First-principles data

Calculations on lead hafnium oxide (Amm2) with r2SCAN with spin-orbit coupling yield a share of the conduction edge's spins on one axis in r2SCAN of 50 % and a valley splitting of the valence edge in r2SCAN of 0.000 meV.
Calculations on Ir$_{3}$Au on Ru(0001) with RPBE with the computational hydrogen electrode yield an overpotential of oxygen reduction of 0.945 V.
Calculations on neutral tungsten on the selenium site (site 1 of 3) in NbWSe$_{3}$Te (P3m1) (24-atom simulation cell) with rVV10 yield a mean outward shift of the defect site's first shell of neighbours of -0.165 Å and a largest shift of a host atom of 0.166 Å.
Calculations on the strontium indium germanide Sr$_{4}$InGe$_{3}$ (Imm2) with r²SCAN yield a resistivity at 300 K of a square wire 8 nm wide in r2SCAN of 32.1 μΩ cm.
With r²SCAN, we obtain for B20 RuGe (P2$_{1}$3) a formation energy of -0.3 eV per atom.
With r2SCAN+rVV10, we obtain for In$_{2}$SbTe (P4/mmm) a net magnetic moment of 0.0 μB per atom.
Calculations on BaCu2Ge2O7 (Pnma) with r²SCAN yield a volume of 14 Å³ per atom. As measured, it has a volume of 13.83 Å³/atom (diffraction).
With HSE06, we obtain for the zinc tantalum nitride Zn$_{2}$TaN$_{3}$ (Cmc2$_{1}$) a computed band gap of 3.5 eV. Experiment gives Zn2TaN3 (alloy, P63mc) a band gap of 2.4 eV (film, UV-Vis absorption).
Calculations on the rubidium thorium arsenide RbTh$_{3}$As$_{4}$ (R$\bar{3}$m) with PBE yield a volume of 31 Å³ per atom.
With CHGNet 0.3.0 (machine-learned potential), we obtain for ordered Ga$_{0.25}$Al$_{0.75}$N (P$\bar{4}$m2) ((110) in-plane biaxial strain of -1.2%) a lowest optical phonon at the zone centre (negative if imaginary) of 146.6 cm⁻¹.
Calculations on the Ti-Cu-Zn compound TiCuZn$_{2}$ (Fm$\bar{3}$m) with r²SCAN yield a volume of 14 Å³ per atom.
With r²SCAN, we obtain for RbMnTi2O6 (Immm) a volume of 14 Å³ per atom.
With PBEsol, we obtain for α-germanium monotelluride (R3m) a hole mass (harmonic mean over directions) of 0.122 m_e, a shear modulus (Hill average) of 33.52 GPa, a Young's modulus (Hill average) of 80.29 GPa, an elastic constant C11 of 106.8 GPa and an elastic constant C12 of 18.85 GPa. Measurements on it find a hole mass of 0.3 m_e (2e+20 carriers per cm³, density-of-states), a shear modulus of 20 GPa (resonant ultrasound spectroscopy at room temperature) and a Young's modulus of 50.9 GPa (resonant ultrasound spectroscopy at room temperature).
With r²SCAN, we obtain for SrPt5 (P6/mmm) a computed band gap of 0.0 eV.
With MACE-MPA-0+D3(BJ) (machine-learned potential), we obtain for the (11$\bar{2}$0) face of lithium niobium bismuth oxide Li$_{2}$NbBiO$_{6}$ (R$\bar{3}$) (10.4 Å thick) a surface energy of 1.0 J/m².
With r²SCAN, we obtain for YBiCu2S4 (No. 156) a formation energy of -1.0 eV per atom.
Calculations on a 2D form of tin platinum sulfide SnPtS$_{4}$ (P2/m) (1L) with PET-MAD-S 1.6+D3(BJ) (machine-learned potential) yield a cleavage energy of 0.4 J/m².
With r2SCAN+rVV10, we obtain for the calcium magnesium gallium nitride CaMgGaN (Pmmn) a net magnetic moment of 0.0 μB per atom.
With MACE-MPA-0 (machine-learned potential), we obtain for the Mo-Rh-Al compound MoRhAl$_{2}$ (P4/mmm) a lowest optical phonon at the zone centre (negative if imaginary) of 64.27 cm⁻¹.
With rVV10, we obtain for BiRu$_{2}$AsO$_{6}$ (R3) (under 12 GPa pressure) a computed band gap of 0.0 eV.
With PBEsol, we obtain for InAuPtSn (P3m1) (remark: without LO-TO splitting) a highest zone-center phonon frequency of 185 cm⁻¹.
With HSE06, we obtain for 1T-zirconium(IV) sulfide a computed band gap of 1.9 eV. Experiment gives it a band gap of 1.68 eV (1T).
Calculations on dimagnesium silicate (Fd$\bar{3}$m) with PBEsol yield a lowest optical phonon at the zone centre (negative if imaginary) of 201.8 cm⁻¹, a mean lattice thermal conductivity at 300 K of 31.67 W/(m K) and a mean lattice thermal conductivity at 300 K with a single isotope of each element of 32.62 W/(m K). In experiments on Mg2SiO4 (forsterite, Pnma), the thermal conductivity is 3 W/(m K) (ceramic, approximate typical value).
Calculations on B2 IrAl with PET-OMAD-S (machine-learned potential) yield a volume of 13 Å³ per atom.
Calculations on barium bromide iodide (Pnma) with r2SCAN+rVV10 yield a volume of 37 Å³ per atom.
With optB86b-vdW, we obtain for the lithium magnesium cadmium antimonide Li$_{3}$MgCd$_{2}$Sb$_{3}$ (Imm2) a net magnetic moment of 0.0 μB per atom.
With PBE+D3(BJ), we obtain for a sheet of ZrSnS2Se2 (Pm) (2 layers) a cleavage energy of 0.4 J/m².
Calculations on the potassium sodium sulfide K$_{4}$Na$_{2}$S$_{3}$ (Ama2) with r2SCAN+rVV10 yield a density of 2.10 g/cm³, an energy above competing phases of 30 meV/atom and a cohesive energy of 2.95 eV/atom.
With PBEsol+DMFT at 600 K, we obtain for Ca2MgMn2As2O2 (I4/mmm) (double counting: following, kelvin: 600) a magnetic ions' share of the states at the poorer edge of that gap of 26 %.
Calculations on ordered Ga$_{0.5}$Al$_{0.5}$N (R3m) (+0.5% [1$\bar{1}$00] uniaxial strain) with PBE+D3(BJ) yield a computed band gap of 2.7 eV.
With HSE06, we obtain for the cesium zinc oxide Cs$_{2}$Zn$_{3}$O$_{4}$ (Ibam) a net magnetic moment of 0.0 μB per atom.
Calculations on ZnTe with 10% CdTe, doped with 10^17.9 cm⁻³ P, grown at 1000 °C with anion share 0.1 with VASP (PBEsol with hybrid band edges) yield a log10 of the holes per cm³ of 17.77, a log10 of the compensating charge per cm³ of 16.13 and a supersaturation of -0.770 eV.